DFT results

With PET-OMat-S (machine-learned potential), we obtain for trigonal Rh9Ta2Zr (#164) (under uniaxial strain of -1% in the [11-20] direction) a frequency of the lowest Γ-point optical mode (negative values denote imaginary frequencies) of 94.76 cm-1.

Calculations on monoclinic BiInS3 (#12) with LDA yield a frequency of the lowest Γ-point optical mode (negative values denote imaginary frequencies) of 17.56 cm-1.

Calculations on monoclinic InPdAu (#12) with MACE-MPA-0 (machine-learned potential) yield a frequency of the lowest Γ-point optical mode (negative values denote imaginary frequencies) of 49.80 cm-1.

Calculations on tetragonal CuPdPO (#129) with r2SCAN yield a frequency of the lowest Γ-point optical mode (negative values denote imaginary frequencies) of 42.86 cm-1.

With r2SCAN, we obtain for orthorhombic Sn4CdSe4Te (#44) (with the lattice vectors of CdZn4Se4Te) a frequency of the lowest Γ-point optical mode (negative values denote imaginary frequencies) of -121.6 cm-1.

Calculations on monoclinic Ge5SSe2Te2 (#8) with PET-MAD-S 1.6 (machine-learned potential) yield a frequency of the lowest Γ-point optical mode (negative values denote imaginary frequencies) of 44.18 cm-1.

Calculations on Sc2ZrGaC (P4/mmm) with BEEF-vdW yield a frequency of the lowest Γ-point optical mode (negative values denote imaginary frequencies) of 129.9 cm-1.

Calculations on rhombohedral cesium hexachloroniobate(V) (#148) (pressure: 6 GPa) with PET-MAD-S 1.6 (machine-learned potential) yield a frequency of the lowest Γ-point optical mode (negative values denote imaginary frequencies) of 78.91 cm-1.

With PBEsol, we obtain for trigonal In3Cu2 (#164) a frequency of the lowest Γ-point optical mode (negative values denote imaginary frequencies) of 70.10 cm-1.

With MACE-MPA-0 (machine-learned potential), we obtain for Hf3CP2 (Immm) a frequency of the lowest Γ-point optical mode (negative values denote imaginary frequencies) of 56.87 cm-1.

With SevenNet-l3i5 (machine-learned potential), we obtain for tetragonal BiSc7O4Se8 (#107) a frequency of the lowest Γ-point optical mode (negative values denote imaginary frequencies) of -35.31 cm-1.

Calculations on orthorhombic Sn2Se (#63) (pressure: 2 GPa) with r²SCAN+rVV10 yield a frequency of the lowest Γ-point optical mode (negative values denote imaginary frequencies) of -30.15 cm-1.

With PBEsol, we obtain for tetragonal ZnCd2SeTe2 (#119) (+3.6% [001]/[100] shear strain) a frequency of the lowest Γ-point optical mode (negative values denote imaginary frequencies) of 37.36 cm-1.

With r²SCAN+D3(BJ)-ATM, we obtain for β-germanium nitride (pressure: 5 GPa) a frequency of the lowest Γ-point optical mode (negative values denote imaginary frequencies) of 112.9 cm-1, a mean electronic dielectric constant ε∞ of 4.673, a direction-averaged n(0) of 2.162 and a linear birefringence (e-ray index minus o-ray index) of 0.034. Experiment gives Ge3N4 (Fd-3m) at ambient pressure a refractive index of 2.4 (Brillouin scattering combined with laser ultrasonics).

Calculations on Al4P2BiSb (P-4m2) with PBEsol yield a frequency of the lowest Γ-point optical mode (negative values denote imaginary frequencies) of 45.61 cm-1.

With r2SCAN, we obtain for tetragonal Al2Ga3P5 (#119) a frequency of the lowest Γ-point optical mode (negative values denote imaginary frequencies) of 81.68 cm-1, an orientation-averaged phonon thermal conductivity at 300 K of 43.82 W/(m·K), a κ_lat ⊥ c at 300 K of 51.49 W/(m·K) and an average κL at 300 K (isotopically pure) of 45.13 W/(m·K).

With r2SCAN, we obtain for Ir3Au (R-3m) a frequency of the lowest Γ-point optical mode (negative values denote imaginary frequencies) of 58.23 cm-1.

With PET-OMat-S (machine-learned potential), we obtain for cubic TaHf3O (#221) (under uniaxial strain of +3% in the [110] direction) a frequency of the lowest Γ-point optical mode (negative values denote imaginary frequencies) of 95.46 cm-1.

With SevenNet-0+D3(BJ) (machine-learned potential), we obtain for rhombohedral NdCsO2 (#166) a frequency of the lowest Γ-point optical mode (negative values denote imaginary frequencies) of 51.79 cm-1.

With SevenNet-0 (machine-learned potential), we obtain for monoclinic Hg2Pb4Se2TeS3 (#5) (remark: doubtful: it relaxed to a cell whose proportions differ from the given one's by over 8%) a frequency of the lowest Γ-point optical mode (negative values denote imaginary frequencies) of -28.30 cm-1.

With MACE-MPA-0 (machine-learned potential), we obtain for tetragonal Pd5Pt2Co (#139) a frequency of the lowest Γ-point optical mode (negative values denote imaginary frequencies) of 89.59 cm-1.

Calculations on Pb4SnS4Se (R-3m) (-1% biaxial strain in the (0001) plane) with PBEsol yield a frequency of the lowest Γ-point optical mode (negative values denote imaginary frequencies) of 33.90 cm-1.

Calculations on orthorhombic AgRhMo2 (#47) (with the lattice vectors of Mo2RhNi) with HSE06 yield a frequency of the lowest Γ-point optical mode (negative values denote imaginary frequencies) of 124.7 cm-1.

With HSE06, we obtain for orthorhombic InV3 (#65) a frequency of the lowest Γ-point optical mode (negative values denote imaginary frequencies) of 56.11 cm-1.

With MEAM (force field), we obtain for tetragonal Pt8Co (#139) (pressure: 15 GPa) a frequency of the lowest Γ-point optical mode (negative values denote imaginary frequencies) of 115.1 cm-1.

Calculations on HfPdCuIn (F-43m) (+3% biaxial strain in the (110) plane) with PBEsol yield a frequency of the lowest Γ-point optical mode (negative values denote imaginary frequencies) of 82.79 cm-1.

Calculations on GeScSbSe (P3m1) with r²SCAN+D3(BJ) yield a frequency of the lowest Γ-point optical mode (negative values denote imaginary frequencies) of 12.74 cm-1.

Calculations on tetragonal iron diarsenide (#140) with PBEsol yield a frequency of the lowest Γ-point optical mode (negative values denote imaginary frequencies) of 121.9 cm-1.

Calculations on monoclinic InPt2F8 (#12) with r²SCAN+rVV10 yield a frequency of the lowest Γ-point optical mode (negative values denote imaginary frequencies) of -61.57 cm-1.

Calculations on monoclinic In3Hg3As2PSe3 (#8) with PBEsol yield a frequency of the lowest Γ-point optical mode (negative values denote imaginary frequencies) of 28.31 cm-1.

With HSE06, we obtain for YCoGa2 (Cmcm) a frequency of the lowest Γ-point optical mode (negative values denote imaginary frequencies) of 101.0 cm-1.

With PET-OMat-S (machine-learned potential), we obtain for GaAlB2Sb4 (Pmm2) a frequency of the lowest Γ-point optical mode (negative values denote imaginary frequencies) of 62.86 cm-1.